TiMn2S4 [#8] by DFT (r2SCAN) -> elastic tensor component C46 0.6 GPa
SnGaRh2Ba [#107] by DFT (r2SCAN) -> density of states at the Fermi level 0.38 per eV per atom
KRb3Sb2O5 [#8] by r2SCAN shifted to the HSE06 gap -> refractive index n (λ → ∞) 1.76, electronic dielectric constant 3.11, index of refraction at 589 nm 1.81, long-wavelength refractive-index anisotropy 0.069, Δn(589 nm) 0.081, constringence 20
Al2MgCS2 [#164] by r2SCAN+rVV10 -> V/N 15.6 A^3/atom
Sr4Mg3Al [P4/mmm], (110) surface, 11.4 Å film by r2SCAN+rVV10 (remark: doubtful) -> near-Fermi-level density of states (DOS, window half-width ≈ 0.2 eV) 0.965 states/eV per atom
Gd2Co2Al [Immm], (011) surface by DFT (r2SCAN) -> surface energy per unit area 1.23 J m-2
α-quartz SiO2 [P3221], Ga on Si's site next to N on O's site by PBE0 -> binding energy E_b ((Ga_Si-N_O) (q = +1) from Ga_Si (q = 0) + N_O (q = +1), energy cost of separating the pair) 2.24 eV, binding energy E_b ((Ga_Si-N_O) (q = 0) from Ga_Si (q = 0) + N_O (q = 0), energy cost of separating the pair) 1.71 eV, binding energy E_b ((Ga_Si-N_O) (q = -1) from Ga_Si (q = -1) + N_O (q = 0), energy cost of separating the pair) 0.14 eV, binding energy E_b ((Ga_Si-N_O) (q = -2) from Ga_Si (q = -1) + N_O (q = -1), energy cost of separating the pair) -1.56 eV
GaCuSe2 [#194] by SevenNet-l3i5 (machine-learned potential) -> ΔH_f -0.22 eV per atom [experiment: GaCuSe2 (I-42d): formation enthalpy = -316.6 kJ/mol]
MgP2 [#64] by DFT (r2SCAN) -> n-type DOS effective mass 0.21 mₑ, effective conduction band density of states (300 K) 2.4e+18 cm^-3, energy distance from the lowest conduction band to the next 0.22 eV, hole mass 0.72 mₑ, m_dh* 0.88 mₑ, VB effective density of states at 300 K 2.1e+19 cm^-3
anorthite (Al2CaSi2O8) [#2], antisite Al on the Ca sublattice (Al_Ca), Wyckoff position 2i (0.19, 0.08, 0.08), at the chemical potential limit that most favours the defect by r2SCAN with HSE06 band edges -> formation energy in the +1 charge state with the Fermi level at the valence band maximum -1.19 eV, formation energy in the 0 charge state with the Fermi level at the valence band maximum 3.90 eV, formation energy in the -1 charge state with the Fermi level at the valence band maximum 9.17 eV
Al2LiO2N [#26] by r2SCAN+rVV10 -> V/N 10.1 A^3/atom
In2Ni12VNb [#139] by DFT (r2SCAN) -> near-Fermi-level density of states (DOS, window half-width ≈ 0.4 eV) 0.547 states/eV per atom
BaPt5Sn2 [Immm] by DFT (r2SCAN) -> average Bader volume of Ba 23.7 Å^3, average Bader volume of Pt 21.3 Å^3, average Bader volume of Sn 16.8 Å^3
NiBa2Ge2 [#57] by DFT (r2SCAN) -> B_0 38 GPa
TbNiGe [Pnma] by DFT (r2SCAN) -> average Bader charge of Tb 1.53 e, average Bader charge of Ni -0.63 e, average Bader charge of Ge -0.90 e
GdCsF4 [#62] by DFT (r2SCAN) (remark: the magnetic order is undecided) -> magnetic moment per atom 1.17 Bohr magnetons per atom
CoTl3Rb3Br8 [#166] by r2SCAN+U+rVV10 shifted to the HSE06 gap -> direct-transition absorption onset at α = 1 × 10⁴ cm⁻¹ 3.55 eV, calculated onset energy in excess of the band gap E_g 0.06 eV, direct-transition absorption onset at α = 10 × 10⁴ cm⁻¹ 5.01 eV, direct absorption coefficient at 589 nm 0.00 per μm, ideal solar cell efficiency η (thickness L = 0.5 μm, direct absorption) 0.9 %
F-43m LiZnN(110) on F-43m CdS(110) by r2SCAN+rVV10 -> work of separation 0.976 J m-2, shortest film–substrate distance 2.25 Å, interface dipole potential step ΔV -1.55 eV
3R-MoS2 [R3m] by r2SCAN and r2SCAN+rVV10 -> ordinary refractive index 3.850, refractive index n_c (E ∥ c) 2.432 [experiment: refractive index = 4.12 (3-layer polytype, at 1520 nm, in the basal plane, s-SNOM imaging of waveguide modes)]
Na3SbO3 [#217] by r2SCAN shifted to the HSE06 gap -> refractive index n (λ → ∞) 1.84, electronic dielectric constant 3.40, index of refraction at 589 nm 1.92, constringence 15, direct-transition absorption onset at α = 1 × 10⁴ cm⁻¹ 4.12 eV, calculated onset energy in excess of the band gap E_g 0.03 eV
Ga2La4O9 [#14] by DFT (r2SCAN) -> magnetic moment per atom 0.00 Bohr magnetons per atom
Pt4S3O [#121] by DFT (r2SCAN) -> m_e* 1.19 mₑ
Ga2Sr3Se6 [#139] by SevenNet-0 (machine-learned potential) -> V/N 27.9 A^3/atom
PtRh6Mo2 [#12] by DFT (r2SCAN) -> ε″ (interband, 3 eV) 26, ε″ (interband, 5 eV) 5.7